First-principles data

Ga₂InIr₂NiZr₃ (Amm2) by r²SCAN → 5s-projected electron count per In site in the occupied bands 1.1, occupied In 5s band centre relative to EF -6.27 eV, 5p-projected electron count per In site in the occupied bands 2.4, occupied In 5p band centre relative to EF -3.02 eV, 4s-projected electron count per Ga site in the occupied bands 1.2, occupied Ga 4s band centre relative to EF -6.90 eV
Gd2ZrO5 (Cmcm) by PBEsol ΔSCF, scaled to measurement → estimated position of the lowest-energy 4f–5d absorption of trivalent cerium 3.27 eV
AsSbSe₃ (Pnma), point defect Sn_Sb, in the growth that favours it most by r²SCAN+rVV10 with HSE06 band edges (remark: further charges may be stable) → formation energy in the 0 charge state with the Fermi level at the valence band maximum 0.76 eV, formation energy in the -1 charge state with the Fermi level at the valence band maximum 0.76 eV
P₁₀Si₇Sr (P1), point defect Pᵢ, in the growth that favours it most by r²SCAN with HSE06 band edges (remark: further charges may be stable) → E_form (EF at midgap) 0.88 eV
Co₂CuLa (R3̄m) by r²SCAN → La 5d projected DOS at the Fermi level (states/eV per La atom) 0.86, La 4f projected DOS at the Fermi level (states/eV per La atom) 0.054, Co 3d projected DOS at the Fermi level (states/eV per Co atom) 0.64, Cu 3d projected DOS at the Fermi level (states/eV per Cu atom) 0.18
BaIn2Se4 (I422) by r²SCAN+rVV10 → largest phonon frequency in the Brillouin zone 243 cm⁻¹, arithmetic mean of the phonon frequencies 123 cm⁻¹, Debye temperature ΘD based on the mean phonon frequency ⟨ω⟩ 235 K, largest gap in the vibrational density of states (VDOS) 30 cm⁻¹, vibrational zero-point energy 22.8 meV/atom, specific heat cv at 298 K 0.247 kJ/(kg K)
SrGa₄ (112)/tetragonal BaTiO₃ (100) by r²SCAN+rVV10 (remark: this method failed a lab check: work of separation) → ideal work of separation (W_sep) 1.09 J m⁻²
AgAl₃Mn₂ (P4/mmm) by GGA-PBEsol → formation energy -0.20 eV/atom
BiCa₂F (P2₁/c), F 1s XPS peak, reference: LiF, in space group 225 by r²SCAN → core-electron binding energy shift (ΔCEBE) 4.45 eV, initial-state BE shift 6.26 eV, relaxation contribution to the binding energy shift -1.81 eV
La2Ir4AuGe3 (P-4m2) by r²SCAN → DOS at the Fermi level 0.48 per eV per atom
Ni2Pd3Zn (Cmmm) by r²SCAN → net magnetic moment μ 0.38 μB/atom
O₁₂P₄SnZn (C2/c) by r²SCAN → hole effective mass at 7° from the c axis 5.4 m₀, mh* along b 11 m₀, m* of holes at 7° from the normal to (100) 24 m₀
Cd6SSe3Te2 (Pm), Bi substituting for Te (site 1 of 2), 1 in 8 by r²SCAN+D3(BJ) → total spin magnetic moment of the cell 1 μ_B, max. atomic spin moment ms 0.230 μ_B
Au₂InZr₂(110) surface (P4/mbm), terminated by a half-occupied layer of In, with Zr beneath by r²SCAN → E_vac − EF 4.14 eV
Mg₃Y₂ (P4/mmm) by WC → DOS within ~0.4 eV of EF 0.867 states/eV per atom
BaPb (P6₃/mmc) by optPBE-vdW → atomic volume 46.4 Å³/atom
Sc₅Zr₃ (Pmn2₁) by r²SCAN → DOS at the Fermi level 1.23 per eV per atom
Ba₂LaO₆Ta (P2₁/c), point defect Ho_La, in the growth that favours it most by r²SCAN with HSE06 band edges (remark: further charges may be stable) → E_form (EF at midgap) 0.36 eV
IO₇VZn₂ (Pc) by r²SCAN → electron Fröhlich coupling constant 3.84, electron polaron binding energy 223 meV, polaronic electron mass 5.3 m₀, ⟨ħω_LO⟩ 55 meV
LaTlZn (P6₃/mmc) by r²SCAN (remark: has imaginary modes; without LO-TO splitting) → highest Γ-point phonon frequency 160 cm⁻¹
ordered GaTe₀.₃₇₅Se₀.₅S₀.₁₂₅ (P1), point defect P_Se (site 3 of 4), 1 in 8 by HSE06+D3(BJ) (remark: doubtful) → energy of substitution 1.68 eV
C₃Mo₂Ta₄ (P3m1) by r²SCAN → c44 133.2 GPa, Poisson's ratio (Voigt–Reuss–Hill average) 0.265, vL (polycrystal) 6.025 km s⁻¹, polycrystalline shear wave velocity 3.408 km s⁻¹, Debye temperature derived from elastic moduli 475.8 K
inverse spinel magnesium gallate (Imma), CB electrons by HSE06 with spin–orbit coupling → S (600 K, doping 1e+18 cm⁻³) -425 μV K⁻¹, S (600 K, doping 1e+19 cm⁻³) -233 μV K⁻¹, S (600 K, doping 1e+20 cm⁻³) -81 μV K⁻¹
BiOSbSr₄ (I4mm) by GGA-PBEsol → atomic volume 30.5 Å³/atom